Calculated properties

Pt3MgY2Ge4 in P-4m2, no. 115 | r²SCAN | absorptive part of the interband relative permittivity at 3 eV: 12 | absorptive part of the interband relative permittivity at 5 eV: 8.3
Y3Ca in R-3m, no. 166 | r²SCAN | enthalpy of formation: 0.09 eV atom⁻¹
AlVTa in Imma, no. 74 | HSE | average volume per atom: 15.3 Å3/atom
Sn2Ni in Fm-3m, no. 225 | r²SCAN | absorption cross section per particle volume (C_abs/V) for a small sphere immersed in water, 400 to 700 nm: 13 μm²/μm³ | absorption cross section per particle volume (C_abs/V) for a small sphere immersed in water, 700 to 1350 nm: 5.0 μm²/μm³
AuRhTe4 in P2/m | HSE | theoretical energy gap: 0.00 eV
CuLiNaPS4 in I-4, no. 82, biaxially strained by -1.6% in the (001) plane | LDA | theoretical smallest direct gap: 2.255 eV
Li2O in Fm-3m, no. 225 | r²SCAN0 | enthalpy of formation: -2.01 eV atom⁻¹; vs measured: formation enthalpy = -599.1 kJ/mol (anti-CaF2 type)
PrYCr4Si4 in P4/mmm | r²SCAN (remark: 4f moments left out) | maximum local moment m_max: 2.98 Bohr magnetons | saturation magnetization: 0.00 T | abs((N_↑ − N_↓)/(N_↑ + N_↓)) at E_F: 0.00 % | energetic preference for ferromagnetism over the lowest-lying alternative ordering: -309.8 meV per magnetic atom
C2H8N6NiS2 in P2_1/c, no. 14 | r²SCAN+rVV10 | convex hull distance ΔE_hull: 165 meV/atom | atomization energy per atom: 4.02 eV atom⁻¹ | mass per unit volume: 2.15 g/cm³
RuCo2NiPtAl5 in Amm2 | GGA-PBEsol | enthalpy of formation: -0.69 eV atom⁻¹
InZn2V in P4/mmm, no. 123 | r²SCAN | V_zz(V): 1.22 ×10²¹ V/m² | EFG asymmetry parameter η at the V site: 0.00 | V quadrupolar coupling magnitude: 1.53 MHz | maximum vanadium nuclear quadrupole resonance (NQR) frequency: 0.328 MHz | V_zz(Zn): 3.23 ×10²¹ V/m² | EFG asymmetry parameter η at the Zn site: 0.60
Co2BaSi in P6_3/mmc, no. 194 | LDA | mean density of states in a window of roughly ±0.2 eV centred on E_F: 1.259 states/eV per atom | spin polarization ratio near the Fermi energy: -47.12 % | maximum site-projected spin moment: 0.602 Bohr magnetons
IrPuSrO6 in P-31c, no. 163 | r²SCAN+U | magnitude of the Pu spin magnetic moment with spin-orbit coupling: 2.72 Bohr magnetons | magnitude of the Ir spin magnetic moment with spin-orbit coupling: 0.72 Bohr magnetons
TiSi2O5 in P1, no. 1 | r²SCAN+U | mass per unit volume: 2.47 g/cm³ | energy relative to the most stable decomposition products: 76 meV/atom
SnI2O6F2 in P2_1, no. 4 | r²SCAN+rVV10 | convex hull distance ΔE_hull: 0.0 meV/atom | atomization energy per atom: 3.39 eV atom⁻¹ | mass per unit volume: 5.28 g/cm³ | formation energy per atom including spin-orbit coupling: -1.084 eV atom⁻¹
monoclinic Dy2O3 in C2/m, at 300 K | r²SCAN | upper cut-off frequency enclosing 50% of the integrated spectral thermal conductivity κ(ω): 52 cm-1 | upper cut-off frequency enclosing 90% of the integrated spectral thermal conductivity κ(ω): 179 cm-1
TcBaLi3N3 in R-3, no. 148 | r²SCAN shifted to the HSE06 gap | theoretical onset energy in excess of the band gap E_g: 0.11 eV | direct absorption onset at α = 10 μm⁻¹: 1.49 eV | direct absorption coefficient at 589 nm: 30 per μm | theoretical maximum power conversion efficiency of a 0.5 μm thick solar cell from direct absorption: 29.7 %
β-ThCl4, Nb at the Th position, optimal growth conditions for forming the defect | r²SCAN+rVV10 with HSE06 band edges (remark: further charges may be stable) | formation energy (E_F = E_g/2): 1.47 eV
Be3ZnSe4 in P-43m, no. 215, 600 K | r²SCAN | cubic force at classical thermal amplitudes (% of harmonic): 23 | percentage contribution of four-phonon processes to the scattering of heat-carrying phonons: 14 | percentage of lattice thermal conductivity from wave-like tunnelling: 1
CuPd3Y3 in Imm2, no. 44 | r²SCAN | first-neighbor distance r(Pd–Cu): 2.45 Å | shortest Pd–Pd distance: 2.74 Å | first-neighbor distance r(Y–Pd): 2.87 Å
InBa2TlI6 in R3, no. 146 | r²SCAN+rVV10 | average volume per atom: 49.9 Å3/atom
Sn2Hf2Te3S5 in P1, no. 1 | r²SCAN+D3(BJ) | enthalpy of formation: -0.93 eV atom⁻¹
GeH2SI2 in Cmc2_1, no. 36 | r²SCAN+rVV10 shifted to the HSE06 gap | refractive index in the long-wavelength limit: 2.33 | ε_inf: 5.42 | refractive index at 589 nm: 2.79 | birefringence in the long-wavelength limit: 0.095 | birefringence at a wavelength of 589 nm: 0.810 | direct absorption onset at α = 1 μm⁻¹: 2.18 eV
GdBe2B5O11 in Pna2_1, no. 33 | r²SCAN | average volume per atom: 9.9 Å3/atom; vs measured: volume = 9.86 Å³/atom (293 K, diffraction)